Calculated properties

ordered Mg0.5Cd0.5Se (R3m, no. 160) / PET-OMAD-S (machine-learned potential) / wavenumber of the lowest-lying optical phonon at the Brillouin zone centre (negative if imaginary): 38.24 1/cm / linear CTE α_avg (300 K): 4.805 ppm/°C / Grüneisen parameter at 300 K: 0.491 / constant-pressure heat capacity (Cp) at 300 K: 47.30 J/(mol K) / S at 298.15 K: 77.20 J/(mol K)
ZnCdSSe (P3m1, no. 156) / GGA-PBEsol / wavenumber of the lowest-lying optical phonon at the Brillouin zone centre (negative if imaginary): 44.75 1/cm / linear CTE α_avg (300 K): 5.209 ppm/°C / basal-plane linear expansion coefficient α⊥ at 300 K: 6.926 ppm/°C / linear thermal expansion coefficient parallel to the c axis at 300 K: 1.774 ppm/°C / Grüneisen parameter at 300 K: 0.560 / constant-pressure heat capacity (Cp) at 300 K: 94.20 J/(mol K)
ordered Mg0.5Zn0.5O (R3m, no. 160) / PET-OMAD-S (machine-learned potential) / wavenumber of the lowest-lying optical phonon at the Brillouin zone centre (negative if imaginary): 115.4 1/cm / linear CTE α_avg (300 K): 4.719 ppm/°C / Grüneisen parameter at 300 K: 0.677 / constant-pressure heat capacity (Cp) at 300 K: 38.68 J/(mol K) / S at 298.15 K: 37.50 J/(mol K)
antiperovskite Sc3BPb / GGA-PBEsol / wavenumber of the lowest-lying optical phonon at the Brillouin zone centre (negative if imaginary): 110.2 1/cm / linear CTE α_avg (300 K): 9.290 ppm/°C / Grüneisen parameter at 300 K: 1.301 / constant-pressure heat capacity (Cp) at 300 K: 110.00 J/(mol K) / S at 298.15 K: 145.75 J/(mol K)
AgLaSb2 (P4/nmm, no. 129), under 4 GPa pressure / GGA-PBEsol / wavenumber of the lowest-lying optical phonon at the Brillouin zone centre (negative if imaginary): 60.22 1/cm / linear CTE α_avg (300 K): 10.65 ppm/°C / Grüneisen parameter at 300 K: 1.633 / constant-pressure heat capacity (Cp) at 300 K: 99.36 J/(mol K) / S at 298.15 K: 167.92 J/(mol K) [measured: AgLaSb2 (P4/nmm) at ambient pressure: linear thermal expansion coefficient 15 10⁻⁶/K (single crystal, 300 K, capacitive dilatometry of Bud'ko et al.)]
wurtzite InAs (P63mc) / PET-OMAD-S (machine-learned potential) / wavenumber of the lowest-lying optical phonon at the Brillouin zone centre (negative if imaginary): 41.06 1/cm / linear CTE α_avg (300 K): 6.930 ppm/°C / basal-plane linear expansion coefficient α⊥ at 300 K: 8.224 ppm/°C / linear thermal expansion coefficient parallel to the c axis at 300 K: 4.341 ppm/°C / Grüneisen parameter at 300 K: 0.773 / constant-pressure heat capacity (Cp) at 300 K: 47.86 J/(mol K) [measured: InAs (F-43m): linear thermal expansion coefficient 4.7 10⁻⁶/K (300 K), Grüneisen parameter 0.54 (298 K); InAs (cubic, F-43m): heat capacity 47.78 J/(mol K); InAs (zincblende, F-43m): linear thermal expansion coefficient 4.52 10⁻⁶/K (300 K), linear thermal expansion coefficient 4.5 10⁻⁶/K (300 K)]
cubic BaSnO3 (Pm-3m), at 20 GPa / PET-OMAD-S (machine-learned potential) / wavenumber of the lowest-lying optical phonon at the Brillouin zone centre (negative if imaginary): 158.3 1/cm / linear CTE α_avg (300 K): 5.893 ppm/°C / Grüneisen parameter at 300 K: 1.640 / constant-pressure heat capacity (Cp) at 300 K: 99.80 J/(mol K) / S at 298.15 K: 110.80 J/(mol K) [measured: BaSnO3 (cubic, Pm-3m) at ambient pressure: linear thermal expansion coefficient 9.3 10⁻⁶/K (ceramic, 300 to 1773 K, about 95% dense, dilatometry)]
IrRu2 (P-3m1, no. 164) / PET-OMAD-S (machine-learned potential) / wavenumber of the lowest-lying optical phonon at the Brillouin zone centre (negative if imaginary): 113.6 1/cm / linear CTE α_avg (300 K): 6.834 ppm/°C / basal-plane linear expansion coefficient α⊥ at 300 K: 6.893 ppm/°C / linear thermal expansion coefficient parallel to the c axis at 300 K: 6.715 ppm/°C / Grüneisen parameter at 300 K: 2.384 / constant-pressure heat capacity (Cp) at 300 K: 71.70 J/(mol K)
AlCl3 (R-3c, no. 167) / PET-OMAD-S (machine-learned potential) / wavenumber of the lowest-lying optical phonon at the Brillouin zone centre (negative if imaginary): 116.8 1/cm / linear CTE α_avg (300 K): 18.50 ppm/°C / basal-plane linear expansion coefficient α⊥ at 300 K: 21.25 ppm/°C / linear thermal expansion coefficient parallel to the c axis at 300 K: 13.01 ppm/°C / Grüneisen parameter at 300 K: 1.163 / constant-pressure heat capacity (Cp) at 300 K: 92.20 J/(mol K) [measured: AlCl3 (C2/m): heat capacity 91.84 J/(mol K) (298 K)]
AlB2-type ScB2 (P6/mmm, no. 191), under 5 GPa pressure / PET-OMAD-S (machine-learned potential) / wavenumber of the lowest-lying optical phonon at the Brillouin zone centre (negative if imaginary): 428.9 1/cm / linear CTE α_avg (300 K): 6.167 ppm/°C / basal-plane linear expansion coefficient α⊥ at 300 K: 3.178 ppm/°C / linear thermal expansion coefficient parallel to the c axis at 300 K: 12.15 ppm/°C / Grüneisen parameter at 300 K: 1.246 / constant-pressure heat capacity (Cp) at 300 K: 48.39 J/(mol K) [measured: ScB2 (AlB2 type, P6/mmm) at ambient pressure: linear thermal expansion coefficient 7.6 10⁻⁶/K (along c, 293 to 873 K, X-ray diffraction); ScB2 (P6/mmm) at ambient pressure: linear thermal expansion coefficient 7.1 10⁻⁶/K (293 to 873 K, average over directions)]
C15 Bi2Rb / GGA-PBEsol / wavenumber of the lowest-lying optical phonon at the Brillouin zone centre (negative if imaginary): 46.75 1/cm / linear CTE α_avg (300 K): 24.93 ppm/°C / Grüneisen parameter at 300 K: 2.190 / constant-pressure heat capacity (Cp) at 300 K: 78.96 J/(mol K) / S at 298.15 K: 175.38 J/(mol K)
L12 Cu3Pt / GGA-PBEsol / wavenumber of the lowest-lying optical phonon at the Brillouin zone centre (negative if imaginary): 143.9 1/cm / linear CTE α_avg (300 K): 11.39 ppm/°C / Grüneisen parameter at 300 K: 2.141 / constant-pressure heat capacity (Cp) at 300 K: 97.64 J/(mol K) / S at 298.15 K: 134.04 J/(mol K)
Heusler ZrAu2In (Fm-3m) / GGA-PBEsol / wavenumber of the lowest-lying optical phonon at the Brillouin zone centre (negative if imaginary): 85.69 1/cm / linear CTE α_avg (300 K): 12.52 ppm/°C / Grüneisen parameter at 300 K: 2.496 / constant-pressure heat capacity (Cp) at 300 K: 101.24 J/(mol K) / S at 298.15 K: 190.28 J/(mol K)
wurtzite BP (P6_3mc, no. 186) / LDA / wavenumber of the lowest-lying optical phonon at the Brillouin zone centre (negative if imaginary): 213.0 1/cm / linear CTE α_avg (300 K): 2.739 ppm/°C / basal-plane linear expansion coefficient α⊥ at 300 K: 2.661 ppm/°C / linear thermal expansion coefficient parallel to the c axis at 300 K: 2.895 ppm/°C / Grüneisen parameter at 300 K: 0.679 / constant-pressure heat capacity (Cp) at 300 K: 29.12 J/(mol K) [measured: BP (F-43m): linear thermal expansion coefficient 2.94 10⁻⁶/K (300 K, handbook value); BP (zincblende, F-43m): linear thermal expansion coefficient 3.65 10⁻⁶/K, heat capacity 30.25 J/(mol K) (298.15 K)]
Ge5Sn (I-4m2, no. 119) / PET-OMAD-S (machine-learned potential) / wavenumber of the lowest-lying optical phonon at the Brillouin zone centre (negative if imaginary): 53.01 1/cm / linear CTE α_avg (300 K): 6.038 ppm/°C / Grüneisen parameter at 300 K: 0.663 / constant-pressure heat capacity (Cp) at 300 K: 141.00 J/(mol K) / S at 298.15 K: 216.00 J/(mol K)
α-Ti / GGA-PBEsol / wavenumber of the lowest-lying optical phonon at the Brillouin zone centre (negative if imaginary): 126.5 1/cm / linear CTE α_avg (300 K): 7.444 ppm/°C / Grüneisen parameter at 300 K: 1.104 / constant-pressure heat capacity (Cp) at 300 K: 24.31 J/(mol K) / S at 298.15 K: 31.73 J/(mol K) [measured: linear thermal expansion coefficient 8.6 10⁻⁶/K (α, 293 K), Grüneisen parameter 1.18, heat capacity 6 cal/(mol K) (α, 298.16 K), standard entropy 30.72 J/(mol K) (298 K)]